First-principles data

Ruddlesden-Popper HfSr2O4 in I4/mmm / r²SCAN / electronic dielectric permittivity εel (r2SCAN meta-GGA): 3.80
TiCaN2 in P4/nmm / DD-r2SCANH / bandgap difference (lowest direct − fundamental, DD-r2SCANH): 0.00 eV
2H-WS2 in P63/mmc / HSE / computed energy gap: 1.55 eV; vs lab value: band gap = 1.32 eV (indirect, bulk)
CaMgBe4As4 in P-3m1 / r2SCAN+rVV10 / magnetic moment per atom: 0.00 μB/atom
NaLuS2 in R-3m / a calculation of effective masses (r2SCAN on HSE06's structure, without spin-orbit coupling) / average hole effective mass: 0.85 m_e / electron DOS mass: 1.41 m_e / minimum directional electron effective mass: 0.47 m_e / heaviest principal electron mass: 0.76 m_e / splitting between the lowest and next conduction bands at the conduction band minimum: 2.82 eV / DOS effective mass md* for holes: 1.79 m_e
HfMnCu2S4 in Pm / r2SCAN+rVV10 / mass density: 5.72 g cm⁻³ / energy relative to competing phases: 13 meV/atom / atomisation energy per atom: 4.87 eV per atom
ceria (CeO2), -0.75% isotropic strain within the (001) plane / MS2 / computed direct band gap: 2.258 eV; vs lab value: unstrained CeO2 (cubic fluorite, Fm-3m): smallest direct gap = 3.27 eV (powder, UV-vis absorption)
weberite-type TaLa3O7 in Cmcm / r²SCAN / high-frequency dielectric constant: 4.48 / lowest Γ-point optical vibrational wavenumber: -32 cm-1 / ω_max(Γ) with LO–TO splitting: 844 cm-1
Mn3HF5 in I41md / r2SCAN+U / bulk modulus B0: 86 GPa
CuBiCs2Cl6 in P6_3mc / r2SCAN+rVV10 / mass density: 4.33 g cm⁻³ / energy relative to competing phases: 18 meV/atom / atomisation energy per atom: 3.22 eV per atom
CrAgSe2 in R3m / GGA-PBE / computed minimum direct band gap: 0.90 eV; vs lab value: CrAgSe2 (R3m): smallest direct gap = 0.84 eV (film, 100 nm, optical absorption edge)
Al2RuCo in P4/mmm, (1,1) superlattice / GGA-PBEsol (remark: doubtful) / density of states N(E) averaged over approximately EF ± 0.4 eV: 0.575 states/eV per atom
LiBGeO4 in I-4 / WC / computed direct band gap: 4.965 eV
body-centered cubic V, external pressure of 16 GPa / r²SCAN / mean free path of electrons at 300 K: 1.633 nm
Pd2B in I4_1/amd / GGA-PBEsol / computed energy gap: 0.00 eV
KBOS in Cmc2_1 / HSE / computed minimum direct band gap: 4.33 eV
BiSnCs in Pnma / GGA-PBE / cell volume per atom: 45.1 Å³ per atom
GaAg2CsF6 in R3 / r2SCAN+rVV10 / magnetic moment per atom: 0.00 μB/atom
CdAuCs2Sb in P6_3/mmc / r²SCAN / mass density: 5.37 g cm⁻³ / energy relative to competing phases: 79 meV/atom / atomisation energy per atom: 2.12 eV per atom
SrCaFe4As4 in Cmmm / LDA / density of states N(E) averaged over approximately EF ± 0.4 eV: 0.653 states/eV per atom / polycrystalline shear modulus in the Voigt-Reuss-Hill approximation: 59.56 GPa / Hill-averaged Young's modulus: 148.0 GPa / maximum phonon frequency at Γ (simulation cell): 338.1 cm-1 / mixing energy relative to SrFe2As2 and CaFe2As2 in the I4/mmm structure: 9.620 meV/atom / Poisson's ratio (Hill): 0.243
SnInBa in P6_3mc / HSE / computed energy gap: 0.00 eV
SnFeO2F2 in Cmmm / r2SCAN+U / mass density: 5.50 g cm⁻³ / energy relative to competing phases: 47 meV/atom
FeCuNaF6 in C2/c / GGA-PBE / mass density: 3.73 g cm⁻³ / atomisation energy per atom: 3.90 eV per atom
Be4OI6 in R3 / r2SCAN+rVV10 / magnetic moment per atom: 0.00 μB/atom
ZnBeSeTe in P3m1 / PBE0@PBE / computed energy gap: 2.78 eV
GdPt5 in P6/mmm / GGA-PBEsol / density of states N(E) averaged over approximately EF ± 0.2 eV: 0.728 states/eV per atom / spin polarization near EF: 0.44 % / largest atomic spin magnetic moment: 6.758 μB
NbTaAgS4 in P3m1 / r2SCAN+rVV10 / mass density: 6.46 g cm⁻³ / energy relative to competing phases: 18 meV/atom / atomisation energy per atom: 5.42 eV per atom / electronic density of states at the Fermi level N(EF): 0.36 per eV per atom
beta-cristobalite SiO2 in I-42d, ε_biax = +3% in the (001) plane, all other strains zero / PET-OMAD-S (machine-learned potential) / strain energy: 3.624 meV/atom / mean in-plane stress σ∥ (positive = tensile): 1.205 GPa
hcp Cd, uniaxial strain ε = +0.8% along [0001] / PET-OMat-S (machine-learned potential) / strain energy: 0.103 meV/atom / axial stress under uniaxial loading (tensile positive): 0.166 GPa
2H-MoSe2 in P6_3/mmc / derived from perturbation theory for the dielectric response (r2SCAN) / largest principal refractive index: 4.00 / average Born effective charge of Mo: -1.34 e
AgLa3GeS7 in P6_3 / r²SCAN / high-frequency dielectric constant: 6.71 / lowest Γ-point optical vibrational wavenumber: 35 cm-1 / ω_max(Γ) with LO–TO splitting: 430 cm-1
zircon-type ScPO4 / HSE / cell volume per atom: 10.5 Å³ per atom; vs lab value: volume = 10.50 Å³/atom (diffraction)